Formula	Symmetry	System	Functional	Remark	Result	lab value
Na3 Pr1 S6 Tm2	C2/m	-	hybrid DFT (HSE06)	4f levels left out	calculated direct gap Eg^dir 3.55 eV	-
Bi5 O9 Sr1	P1	-	r²SCAN+rVV10	-	calculated direct gap Eg^dir 0.84 eV; calculated SOC-corrected band gap 0.77 eV	-
CePa2O7	R-3m	-	hybrid DFT (HSE06)	-	calculated direct gap Eg^dir 3.00 eV; calculated SOC-corrected band gap 2.79 eV; calculated minimum direct band gap with spin-orbit coupling 2.88 eV	-
As1 Li1 O5 Ti1	Pnma	-	hybrid DFT (HSE06)	-	calculated direct gap Eg^dir 5.36 eV	-
Cr(PO4)F	C2/c	-	r²SCAN+U	-	calculated direct gap Eg^dir 0.11 eV	-
In2 Mg3 S6	C2/m	-	hybrid DFT (HSE06)	-	calculated direct gap Eg^dir 2.60 eV; calculated SOC-corrected band gap 2.23 eV	-
Cl4 F6 P1 Sb1	P4/n	-	hybrid DFT (HSE06)	-	calculated direct gap Eg^dir 6.42 eV; calculated SOC-corrected band gap 6.38 eV; calculated minimum direct band gap with spin-orbit coupling 6.39 eV	-
Al12 Na9 Ni7 O36	C2/m	-	DFT (r2SCAN)	-	calculated direct gap Eg^dir 0.97 eV	-
Nd10 O1 Se14	I41/acd	cell and ions relaxed in r2SCAN+rVV10	G0W0@r²SCAN	4f levels left out	calculated direct gap Eg^dir 2.66 eV	-
Se4 Sn2 Sr1	Fdd2	-	optB86b-vdW	it relaxed far from the starting structure	calculated direct gap Eg^dir 1.16 eV	-
Br3 Rh1 Te6	R-3c	-	HSE06+D3	-	calculated direct gap Eg^dir 1.95 eV; density ρ 6.39 g/cc; energy above the convex hull of competing phases -17 meV per atom	-
Cd1 S1 Se1 Zn1	R3m	-	hybrid DFT (HSE06)	-	calculated direct gap Eg^dir 2.23 eV	Cd0.5Zn0.5S0.5Se0.5 (wurtzite, P63mc): band gap 2.45 eV (film, 300 K, optical transmission)
NaTlMgCl6	P-31c	-	hybrid DFT (HSE06)	-	calculated direct gap Eg^dir 3.74 eV; calculated SOC-corrected band gap 3.74 eV; calculated minimum direct band gap with spin-orbit coupling 3.74 eV	-
Ag1 F6 In1 Tl2	Fm-3m	-	hybrid DFT (HSE06)	-	calculated direct gap Eg^dir 3.88 eV; calculated SOC-corrected band gap 3.66 eV; calculated minimum direct band gap with spin-orbit coupling 3.66 eV	-
N3 Pu1 Ra2	Cmcm	-	DFT (r2SCAN)	-	calculated direct gap Eg^dir 0.48 eV; calculated SOC-corrected band gap 0.36 eV	-
Ag1 Mn1 S4 Zr1	Imma	-	hybrid DFT (HSE06)	-	calculated direct gap Eg^dir 0.93 eV	-